{"compound": "MgMn3Te4", "space_group": "#115", "method": "r2SCAN", "antiferromagnetic transition temperature [K]": 96, "magnetic ordering temperature in the mean-field approximation [K]": 190, "Weiss temperature [K]": -418, "magnon bandwidth [meV]": 28}
{"compound": "RaLaMgRuO6", "space_group": "#82", "method": "r2SCAN", "antiferromagnetic transition temperature [K]": 33, "magnetic ordering temperature in the mean-field approximation [K]": 72, "Weiss temperature [K]": -166, "magnon bandwidth [meV]": 21, "maximum spin-wave velocity [km s⁻¹]": 13, "spin-wave velocity along the slowest direction [km s⁻¹]": 1.6}
{"compound": "MgVCl4", "space_group": "#10", "method": "r2SCAN+U+rVV10", "antiferromagnetic transition temperature [K]": 18, "magnetic ordering temperature in the mean-field approximation [K]": 69, "Weiss temperature [K]": -73, "magnon bandwidth [meV]": 12, "maximum spin-wave velocity [km s⁻¹]": 6.5, "spin-wave velocity along the slowest direction [km s⁻¹]": 1.0}
{"compound": "Pt2VAl", "space_group": "#123", "method": "r2SCAN", "antiferromagnetic transition temperature [K]": 753, "magnetic ordering temperature in the mean-field approximation [K]": 1170, "Weiss temperature [K]": -1200, "magnon bandwidth [meV]": 338, "maximum spin-wave velocity [km s⁻¹]": 110, "spin-wave velocity along the slowest direction [km s⁻¹]": 65}
{"compound": "Ba2MnSe2F2", "space_group": "#115", "method": "r2SCAN", "antiferromagnetic transition temperature [K]": 124, "magnetic ordering temperature in the mean-field approximation [K]": 303, "Weiss temperature [K]": -300, "magnon bandwidth [meV]": 33, "maximum spin-wave velocity [km s⁻¹]": 15, "spin-wave velocity along the slowest direction [km s⁻¹]": 0.54}
{"compound": "LiVSi2O6 clinopyroxene", "space_group": "#15", "experiment": "Néel temperature 24 K (by nuclear magnetic resonance, on a powder)", "method": "r2SCAN+U", "antiferromagnetic transition temperature [K]": 20, "magnetic ordering temperature in the mean-field approximation [K]": 78, "Weiss temperature [K]": -73, "magnon bandwidth [meV]": 21, "maximum spin-wave velocity [km s⁻¹]": 7.8, "spin-wave velocity along the slowest direction [km s⁻¹]": 2.5}
{"compound": "NiAs-type VP", "space_group": "P63/mmc", "method": "r2SCAN", "antiferromagnetic transition temperature [K]": 218, "magnetic ordering temperature in the mean-field approximation [K]": 452, "Weiss temperature [K]": -107, "magnon bandwidth [meV]": 478, "maximum spin-wave velocity [km s⁻¹]": 80}
{"compound": "AcFePtO6", "space_group": "P312", "method": "r2SCAN+U", "antiferromagnetic transition temperature [K]": 25, "magnetic ordering temperature in the mean-field approximation [K]": 35, "Weiss temperature [K]": 26, "magnon bandwidth [meV]": 8.6, "maximum spin-wave velocity [km s⁻¹]": 1.2, "spin-wave velocity along the slowest direction [km s⁻¹]": 0.66}
{"compound": "PdRhO3", "space_group": "#65", "method": "r2SCAN", "antiferromagnetic transition temperature [K]": 144, "magnetic ordering temperature in the mean-field approximation [K]": 198}
{"compound": "RbCrP2Se5S2", "space_group": "#5", "method": "r2SCAN+rVV10", "antiferromagnetic transition temperature [K]": 11, "magnetic ordering temperature in the mean-field approximation [K]": 20, "Weiss temperature [K]": -25, "magnon bandwidth [meV]": 4.5, "maximum spin-wave velocity [km s⁻¹]": 2.9, "spin-wave velocity along the slowest direction [km s⁻¹]": 1.0}
{"compound": "Sr3LaMn2Ti2O12", "space_group": "P1", "method": "r2SCAN+U", "antiferromagnetic transition temperature [K]": 25, "magnetic ordering temperature in the mean-field approximation [K]": 367, "Weiss temperature [K]": 305, "magnon bandwidth [meV]": 111, "maximum spin-wave velocity [km s⁻¹]": 2.8}
{"compound": "Mo2NCl8", "space_group": "P2/c", "method": "r2SCAN+U+rVV10", "antiferromagnetic transition temperature [K]": 11, "magnetic ordering temperature in the mean-field approximation [K]": 32, "Weiss temperature [K]": -23, "magnon bandwidth [meV]": 19, "maximum spin-wave velocity [km s⁻¹]": 10, "spin-wave velocity along the slowest direction [km s⁻¹]": 3.1}
{"compound": "Rb2TcBr5F", "space_group": "I4mm", "method": "r2SCAN+rVV10", "antiferromagnetic transition temperature [K]": 9.9, "magnetic ordering temperature in the mean-field approximation [K]": 24, "Weiss temperature [K]": -46, "magnon bandwidth [meV]": 6.1, "maximum spin-wave velocity [km s⁻¹]": 4.8}
{"compound": "CuSO4", "space_group": "#2", "experiment": "CuSO4 (Pnma): Néel temperature 36 K (approximate), Curie-Weiss temperature -77.5 K", "method": "r2SCAN+U", "antiferromagnetic transition temperature [K]": 15, "magnetic ordering temperature in the mean-field approximation [K]": 31, "Weiss temperature [K]": -22, "magnon bandwidth [meV]": 20, "maximum spin-wave velocity [km s⁻¹]": 12, "spin-wave velocity along the slowest direction [km s⁻¹]": 1.7}
{"compound": "MgV4O9", "space_group": "#85", "method": "r2SCAN+U", "antiferromagnetic transition temperature [K]": 11, "magnetic ordering temperature in the mean-field approximation [K]": 23, "Weiss temperature [K]": -5.9, "magnon bandwidth [meV]": 19, "maximum spin-wave velocity [km s⁻¹]": 2.0}
{"compound": "CuGaRhO4", "space_group": "Imma", "method": "r2SCAN+U", "antiferromagnetic transition temperature [K]": 48, "magnetic ordering temperature in the mean-field approximation [K]": 66, "Weiss temperature [K]": -3.5, "magnon bandwidth [meV]": 47, "maximum spin-wave velocity [km s⁻¹]": 15, "spin-wave velocity along the slowest direction [km s⁻¹]": 7.7}
{"compound": "CsTlMoCl6", "space_group": "P312", "method": "r2SCAN+U+rVV10", "antiferromagnetic transition temperature [K]": 17, "magnetic ordering temperature in the mean-field approximation [K]": 26, "Weiss temperature [K]": 23, "magnon bandwidth [meV]": 9.9, "maximum spin-wave velocity [km s⁻¹]": 1.2, "spin-wave velocity along the slowest direction [km s⁻¹]": 0.35}
{"compound": "güggenite (Cu2MgO3)", "experiment": "Néel temperature 95 K", "method": "r2SCAN", "antiferromagnetic transition temperature [K]": 184, "magnetic ordering temperature in the mean-field approximation [K]": 407, "Weiss temperature [K]": -214, "magnon bandwidth [meV]": 344, "maximum spin-wave velocity [km s⁻¹]": 150}
{"compound": "NiAu2AlO6", "space_group": "#15", "method": "r2SCAN+U", "antiferromagnetic transition temperature [K]": 24, "magnetic ordering temperature in the mean-field approximation [K]": 41, "Weiss temperature [K]": -17, "magnon bandwidth [meV]": 28, "maximum spin-wave velocity [km s⁻¹]": 8.9, "spin-wave velocity along the slowest direction [km s⁻¹]": 4.5}
{"compound": "RbCuScBr6", "space_group": "#1", "method": "r2SCAN+U+rVV10", "antiferromagnetic transition temperature [K]": 5.3, "magnetic ordering temperature in the mean-field approximation [K]": 8.5, "Weiss temperature [K]": -4.5, "magnon bandwidth [meV]": 5.4, "maximum spin-wave velocity [km s⁻¹]": 3.4, "spin-wave velocity along the slowest direction [km s⁻¹]": 1.2}
{"compound": "fresnoite-type Na2VO(P2O7)", "method": "r2SCAN+U", "antiferromagnetic transition temperature [K]": 1.3, "magnetic ordering temperature in the mean-field approximation [K]": 2.9, "Weiss temperature [K]": -3.5, "magnon bandwidth [meV]": 1.5, "maximum spin-wave velocity [km s⁻¹]": 0.94, "spin-wave velocity along the slowest direction [km s⁻¹]": 0.07}
{"compound": "Sc3Zr2Fe2", "space_group": "#12", "method": "r2SCAN", "antiferromagnetic transition temperature [K]": 484, "magnetic ordering temperature in the mean-field approximation [K]": 666, "magnon bandwidth [meV]": 231, "maximum spin-wave velocity [km s⁻¹]": 62}
{"compound": "K2MnP2S6", "space_group": "#14", "method": "r2SCAN+rVV10", "antiferromagnetic transition temperature [K]": 9.1, "magnetic ordering temperature in the mean-field approximation [K]": 29, "Weiss temperature [K]": -31, "magnon bandwidth [meV]": 3.0, "maximum spin-wave velocity [km s⁻¹]": 2.7, "spin-wave velocity along the slowest direction [km s⁻¹]": 0.33}
{"compound": "Rh2O3(II)-type Cr2O3", "experiment": "Cr2O3 (Al2O3 type, R-3c): Curie-Weiss temperature -485 K; Cr2O3 (corundum, R-3c): Néel temperature 307 K", "method": "r2SCAN+U", "antiferromagnetic transition temperature [K]": 105, "magnetic ordering temperature in the mean-field approximation [K]": 183, "Weiss temperature [K]": 0.62, "magnon bandwidth [meV]": 45, "maximum spin-wave velocity [km s⁻¹]": 6.0, "spin-wave velocity along the slowest direction [km s⁻¹]": 3.5}
{"compound": "K2WOCl5", "space_group": "#107", "method": "r2SCAN+U+rVV10", "antiferromagnetic transition temperature [K]": 7.2, "magnetic ordering temperature in the mean-field approximation [K]": 18, "Weiss temperature [K]": -18, "magnon bandwidth [meV]": 9.2, "maximum spin-wave velocity [km s⁻¹]": 6.8}
{"compound": "Ca2FeN2", "space_group": "C2/m", "method": "r2SCAN", "antiferromagnetic transition temperature [K]": 105, "magnetic ordering temperature in the mean-field approximation [K]": 1290, "Weiss temperature [K]": -1280, "magnon bandwidth [meV]": 116, "maximum spin-wave velocity [km s⁻¹]": 33, "spin-wave velocity along the slowest direction [km s⁻¹]": 13}
{"compound": "AgCuVO4", "space_group": "#82", "experiment": "AgCuVO4 (Pnma): Néel temperature 2.5 K (for Cu, roughly, of the Cu moments, by heat capacity, on a polycrystal)", "method": "r2SCAN+U", "antiferromagnetic transition temperature [K]": 57, "magnetic ordering temperature in the mean-field approximation [K]": 73, "Weiss temperature [K]": -59, "magnon bandwidth [meV]": 43, "maximum spin-wave velocity [km s⁻¹]": 16}
{"compound": "Co2FeCl6", "space_group": "#72", "method": "r2SCAN+U+rVV10", "antiferromagnetic transition temperature [K]": 53, "magnetic ordering temperature in the mean-field approximation [K]": 87, "Weiss temperature [K]": -89, "magnon bandwidth [meV]": 15, "maximum spin-wave velocity [km s⁻¹]": 4.8, "spin-wave velocity along the slowest direction [km s⁻¹]": 3.5}
{"compound": "Ba2FeTeO6", "space_group": "#12", "method": "r2SCAN+U", "antiferromagnetic transition temperature [K]": 16, "magnetic ordering temperature in the mean-field approximation [K]": 33, "Weiss temperature [K]": -51, "magnon bandwidth [meV]": 5.5, "maximum spin-wave velocity [km s⁻¹]": 3.2, "spin-wave velocity along the slowest direction [km s⁻¹]": 1.0}
{"compound": "MgRhF6", "space_group": "P312", "method": "r2SCAN", "antiferromagnetic transition temperature [K]": 8.6, "magnetic ordering temperature in the mean-field approximation [K]": 28, "Weiss temperature [K]": -26, "magnon bandwidth [meV]": 15, "maximum spin-wave velocity [km s⁻¹]": 9.6, "spin-wave velocity along the slowest direction [km s⁻¹]": 1.7}
{"compound": "Mg2CoN2", "space_group": "#12", "method": "r2SCAN", "antiferromagnetic transition temperature [K]": 211, "magnetic ordering temperature in the mean-field approximation [K]": 933, "Weiss temperature [K]": -838, "magnon bandwidth [meV]": 176, "maximum spin-wave velocity [km s⁻¹]": 58, "spin-wave velocity along the slowest direction [km s⁻¹]": 17}
{"compound": "CuCr2PaO8", "space_group": "#119", "method": "r2SCAN+U", "antiferromagnetic transition temperature [K]": 6.5, "magnetic ordering temperature in the mean-field approximation [K]": 8.3, "Weiss temperature [K]": -3.4, "magnon bandwidth [meV]": 2.9, "maximum spin-wave velocity [km s⁻¹]": 1.1, "spin-wave velocity along the slowest direction [km s⁻¹]": 0.66}